Computed values

Compound  Space group  System  Functional  Remark  Result  expt.
monoclinic GaBiTe  #8  -  r2SCAN and r2SCAN+rVV10  -  ε_inf 9.79; phonon contribution to the static permittivity 1.62; RI 3.13; birefringence 0.468; sub-bandgap reflectance 0.266; electronic polarizability 18.6 Å³ per formula unit  -
monoclinic Cd2PbK2Te4  #12  -1% uniaxial strain along [100]  SevenNet-l3i5 (machine-learned potential)  -  E_strain 0.301 meV/atom; uniaxial stress σ (positive in tension) -0.263 GPa  -
CoCl3  P-31m  sheet, 4 layers  rVV10  -  CBM depth below vacuum 5.72 eV  -
orthorhombic Ag2SiO3 (silver metasilicate)  #19  F-for-O substitution (F_O), site 4a at 0.1 0.94 0.96  DFT-HSE06  further charges may be stable  (0/+) charge transition level above the VBM 1.93 eV; (0/+) charge transition level below the CBM 0.09 eV  -
hexagonal SnCuLa3Se7  #173  (10-10)-oriented surface, outermost layer Se, subsurface Se and La, from the bulk band edges  r2SCAN+rVV10  -  CBM depth below vacuum 3.97 eV  -
rhombohedral FeV3P6O24  #146  -  r2SCAN+U  -  average Bader charge of Fe 2.12 e; average Bader charge of V 2.51 e; average Bader charge of P 3.91 e; average Bader charge of O -1.38 e  -
trigonal Bi2Ge2S5  #164  hole carriers  r2SCAN + spin-orbit coupling  The undoped crystal's own electrons and holes change the coefficient by 10 μV/K or more up to 10¹⁹ per cm³ at 600 K and up to 10²⁰ at 900 K, and the second set's often at heavier doping and lower temperature too. Those values hang on the gap, and on giving electrons and holes the same relaxation time. r2SCAN usually makes a gap too narrow. HSE06 gives these bands a gap of 0.62 eV  Seebeck coefficient α for a doping density of 1e+18/cm³ at 600 K 224 μV/K; Seebeck coefficient α for a doping density of 1e+19/cm³ at 600 K 436 μV/K; Seebeck coefficient α for a doping density of 1e+20/cm³ at 600 K 272 μV/K; Seebeck coefficient α for a doping density of 1e+21/cm³ at 600 K 105 μV/K  -
hexagonal Sn4GaZnRh6  #191  -  DFT-PBEsol  -  average volume per atom 18.5 Å³/atom  -
C15H9F9Sn  P-1  -  r2SCAN+rVV10  -  number of electrons in occupied 5s states per Sn atom 1.0; band center ε_5s − E_VBM of occupied Sn states -6.24 eV; number of electrons in occupied 5p states per Sn atom 1.8; band center ε_5p − E_VBM of occupied Sn states -2.37 eV; number of electrons in occupied 2p states per C atom 2.6; band center ε_2p − E_VBM of occupied C states -4.70 eV  -
Hg2Ru2O7  Fd-3m  (210) surface  DFT-r2SCAN  -  E_surf 1.11 J m⁻²  -
triclinic La3B3N  #2  -  DFT-r2SCAN  -  average volume per atom 19.3 Å³/atom  -
rhombohedral Ir3La  #166  -  DFT-HSE06  -  computed VBM–CBM gap 0.00 eV  band gap = 0 eV (a metal, no gap)
cubic Zn3MgSe4  #215  (100)-oriented surface, outermost layer a half layer of Zn, subsurface 2 Se  DFT-r2SCAN  -  surface relaxation Δz of the outer Zn atoms (relative to the slab center, outward positive) -1.21 angstrom  -
hexagonal Sn3La5Cl  #193  -  DFT-r2SCAN  -  DOS at the Fermi level 0.42 per eV per atom  -
amorphous Si-Ca-O (cation ratio Si:Ca = 90:10)  -  -  r2SCAN+rVV10  a learned potential made the glass; the cells have voids; this method failed its lab check; its conductivities tend to be low  harmonic (Allen-Feldman) thermal conductivity at 100 K 0.453 W/mK; harmonic (Allen-Feldman) thermal conductivity at 150 K 0.628 W/mK; harmonic (Allen-Feldman) thermal conductivity at 200 K 0.751 W/mK; harmonic (Allen-Feldman) thermal conductivity at 250 K 0.839 W/mK; harmonic (Allen-Feldman) thermal conductivity at 400 K 0.997 W/mK; harmonic (Allen-Feldman) thermal conductivity at 500 K 1.05 W/mK  -
orthorhombic Sr3BaO4  #65  -  DFT-PBEsol  -  formation energy from the elements -2.74 eV atom⁻¹  -
tetragonal GaZn2LiS4  #121  -0.8% biaxial strain in the (100) plane  DFT-HSE06  -  computed minimum vertical band gap 3.734 eV; E_strain 0.699 meV/atom; average of the two in-plane principal stresses (tension taken as positive) -0.661 GPa  -
monoclinic GdCaBaSbO6  #15  -  DFT-r2SCAN  -  asymptotic Curie temperature -0.77 K  -
cubic BaSnO3  Pm-3m  temperature: 300, grain: 20, mass of: O, mass: 4.0  Boltzmann equation in the hybrid HSE06, with O's mass set to 4  -  direction-averaged κ_L (20 nm grains, 300 K, HSE06 phonon BTE, one element's mass modified) 6.76 W/mK  -
Ca4GeN4  P21/c  interstitial Al  the study of a defect (r2SCAN, against HSE06's band edges)  -  ΔH_f of the defect at E_F = E_VBM + E_g/2 in its most favorable growth limit 2.81 eV; formation energy of the interstitial with the Fermi level at midgap, referenced to the pure element 0.42 eV  -
tetragonal Ir2Ti2Ca  #139  -  DFT-r2SCAN  -  formation energy from the elements -0.79 eV atom⁻¹  -
triclinic Pb3ZrSr4O12  #2  +1.6% biaxial strain in the (010) plane  r2SCAN+SOC  -  average volume per atom 14.7 Å³/atom  -
Ti2V2C3N  R-3m  -  DFT-r2SCAN  -  a 2.980 angstrom; lattice parameter c 29.12 angstrom; density 5.509 g/cm³; average nearest-neighbor distance 2.099 angstrom  -
tetragonal YSrLi2F8  #82  -  DFT-r2SCAN  -  DOS at the Fermi level 0.85 per eV per atom  -
tetragonal AuPtBa2N  #123  -  r2SCAN+rVV10  -  C11 104 GPa; C12 28.9 GPa; C13 40.5 GPa; C33 246 GPa; C44 21.4 GPa; C66 19.2 GPa  -
monoclinic Zn2Li3SbO6  #12  -  DFT-r2SCAN  -  α_e 2.14; electron-polaron binding energy E_b 151 meV; effective mass of the electron polaron 0.65 m_0; mean energy of the longitudinal polar phonons 68 meV  -
trigonal Ti2CaBa3O8  #164  -  DFT-r2SCAN  -  C11 119 GPa; C12 51.4 GPa; C13 47.0 GPa; C33 188 GPa; C44 24.3 GPa; C14 -10.5 GPa  -
triclinic InZn3AgS5  #1  vacant In site (Vac_In), site 1a at 0.5 0.74 0.2  DFT-HSE06  further charges may be stable  (−/+) charge transition level above the VBM 0.97 eV; (−/+) charge transition level below the CBM 1.44 eV; (3−/−) charge transition level above the VBM 1.72 eV; (3−/−) charge transition level below the CBM 0.69 eV  -
triclinic BiLaSrRaO6  #2  -  DFT-r2SCAN  -  energy above hull (E_hull) 25 meV/atom; cohesive energy (E_coh) 5.20 eV atom⁻¹; density 7.47 g/cm³; formation energy with SOC -2.500 eV atom⁻¹  -
orthorhombic TaMg2N3  #36  electron transport  HSE06 + spin-orbit coupling  -  maximum PF/τ at room temperature with a Seebeck coefficient of at least 100 μV/K in magnitude 6.5 ×10¹⁰ W/(m K² s)  -
monoclinic W2GdTlO8  #15  155Gd Mössbauer spectrum  DFT-r2SCAN  -  δ(Gd) relative to the SmPd3 source 0.57 mm/s; Gd quadrupole interaction eQV_zz 5.19 mm/s; main component V_zz of the EFG tensor at Gd 11.8 ×10²¹ V/m²; asymmetry parameter of the electric field gradient at Gd 0.40  -
tetragonal Cr2VTa5  #139  -  DFT-PBEsol  -  average DOS within approximately ±0.2 eV of the Fermi level 1.297 states/eV per atom  -